1. Ca2LuAgSe4 (space group Cmmm, orthorhombic): r2SCAN+rVV10 lowest optical phonon frequency 26 cm⁻¹, highest zone-centre phonon wavenumber with the longitudinal-optical (LO) correction 260 cm⁻¹, frequency of Ag vibrating in phase with its periodic images 39 cm⁻¹
2. LiAgCrO4 (space group R-3, rhombohedral), without spin polarization: r2SCAN+rVV10 formation energy -1.6 eV atom⁻¹
3. CdMnSe2 (space group P-4m2): r2SCAN+rVV10 electron density-of-states effective mass 0.23 m_e, effective electron mass m_n* in the direction of lowest mass 0.23 m_e, maximum directional electron effective mass 0.27 m_e, interband spacing to the next-higher band at the electron band edge 1.07 eV, hole density-of-states effective mass 4.20 m_e, minimum eigenvalue of the hole effective-mass tensor 1.74 m_e
4. Sn3F8 (space group P2_1/c, monoclinic): rev-vdW-DF2 cell volume per atom 16 Å^3/atom
5. La2IrSi (space group P-3m1, trigonal): PBE calculated band-gap energy 0.0 eV
6. ordered BeSe0.5S0.5 (space group P-4m2, tetragonal), 4/4 superlattice: PBEsol cell volume per atom 16 Å^3/atom
7. Ba2SbBr (space group R-3m): r2SCAN+rVV10 theoretical density 4.76 g/cm³, energy relative to competing phases 29 meV per atom, E_coh per atom 3.98 eV atom⁻¹
8. InGaS3(010) (space group Cc, monoclinic), d_slab = 10.0 Å: HSE06@PBE surface electron affinity χ 4.8 eV
9. MgAgBi (space group F-43m): PBEsol C44 24.68 GPa, ν (Hill average) 0.362, longitudinal acoustic velocity (polycrystalline average) 3.282 km/s, aggregate shear-wave velocity V_S 1.525 km/s, θ_D from the mean sound velocity 176.5 K
10. orthorhombic RuB2: vdW-DF density of states within about 0.4 eV of the Fermi energy 0.261 states/eV per atom
11. CeMg2Hg (space group P4/nmm, tetragonal): r²SCAN formation energy -0.3 eV atom⁻¹
12. double perovskite Sr2LuSbO6 (space group P2_1/c, monoclinic): r²SCAN magnetization M 0.0 μB/atom
13. alpha-MoCl3 (space group C2/m): r2SCAN+U+rVV10 max. atomic moment 2.13 Bohr magnetons, μ_0M_s 0.00 T, energy of the lowest non-ferromagnetic order relative to the ferromagnetic state -14 meV per magnetic atom
14. 4H-SiC, doped with 10^17.4 cm⁻³ Be, grown at 1625 °C with anion share 1: r2SCAN log₁₀ of the concentration of compensating charges in cm⁻³ 14.57, dopant supersaturation -0.0438 eV
15. Ca2PdSiI (space group R3m), wavelength: 633, thickness: 10: r2SCAN, for the best-conducting or the mean polarisation lowest plasmon excitation energy (polarization-averaged or polarized along the best-conducting direction) 14.22 eV, photon energy at which the interband ε_2 reaches 1 for the best-conducting or the mean polarization 0.54 eV
16. Sc2Ge2Se5 (space group P-3m1, trigonal), atomically thin sheet, number of layers: 2: rVV10 cleaving energy 0.3 J m⁻²
17. Ca3H4Br2 (space group I4/mmm): r2SCAN+rVV10 magnetization M 0.0 μB/atom
18. BaLaCu2O6 (space group P4/mmm, tetragonal): r²SCAN cell volume per atom 12 Å^3/atom
19. AgCuRu (space group P3m1): PBEsol lowest optical-branch frequency at the BZ center (negative for an imaginary mode) 82.33 cm⁻¹
20. Hf6Ti7B16 (space group Immm, orthorhombic): r²SCAN formation energy -0.9 eV atom⁻¹
21. orthorhombic Ca2Sn: r²SCAN magnetization M 0.0 μB/atom
22. YFe4Ni8 (space group I4/mmm, tetragonal): r²SCAN magnetization M 1.2 μB/atom
23. Ca3PSb (space group Pmm2, orthorhombic), biaxially strained by -2.25% in the (010) plane, cell otherwise fixed: PBE (remark: without LO-TO splitting) highest Γ-point phonon frequency 278 cm⁻¹
24. MgIn2Te4 (space group I-42m, tetragonal): rev-vdW-DF2 theoretical density 5.12 g/cm³, energy relative to competing phases -12 meV per atom [expt.: density 5.39 g/cm³ (β-Cu2HgI4 type)]
25. CsLiCd3O4 (space group P2_1/m, monoclinic): r²SCAN theoretical density 6.18 g/cm³, energy relative to competing phases 56 meV per atom, E_coh per atom 3.19 eV atom⁻¹
26. ordered Mg0.5Zn0.5Se (space group P3m1, trigonal): PET-MAD-S 1.6+D3(BJ) (machine-learned potential) lowest optical-branch frequency at the BZ center (negative for an imaginary mode) 54.70 cm⁻¹, κ_l,avg (300 K) 15.62 W/m·K, basal-plane (⊥ c) lattice thermal conductivity at room temperature 16.34 W/m·K, phonon thermal conductivity along the c-axis at room temperature 14.18 W/m·K, Tr(κ_L)/3 at room temperature with zero isotopic mass variance 16.81 W/m·K
27. RbPd2I4 (space group Pmmm, orthorhombic): r2SCAN+rVV10 magnetization M 0.0 μB/atom
28. Na2ZnCo2O5 (space group C2/m, monoclinic), compare: mixture: LDA volume in the local-density approximation 9.00 Å^3/atom, energy of formation ΔE_f (DFT-LDA) -1.588 eV atom⁻¹
29. LuIrGe (space group Pnma, orthorhombic): PBE theoretical density 13.42 g/cm³, E_coh per atom 5.99 eV atom⁻¹, density of states at the Fermi level 0.31 per eV per atom
30. Mn2FeH2 (space group I4/mmm, tetragonal): r²SCAN magnetization M 0.0 μB/atom
31. Li2W3O10 (space group C2, monoclinic): PBE formation energy -2.1 eV atom⁻¹
32. B2 MgLa: SevenNet-l3i5 (machine-learned potential) cell volume per atom 31 Å^3/atom [expt.: volume 31.05 Å³/atom (diffraction)]